{"compound": "Na2IrO3", "space_group": "C2/m", "method": "revPBE+D3", "m_spin(Ir) [Bohr magnetons]": 0.45, "expt.": "ordered moment 0.22 μB (single crystal, for Ir, single-crystal neutron diffraction)"}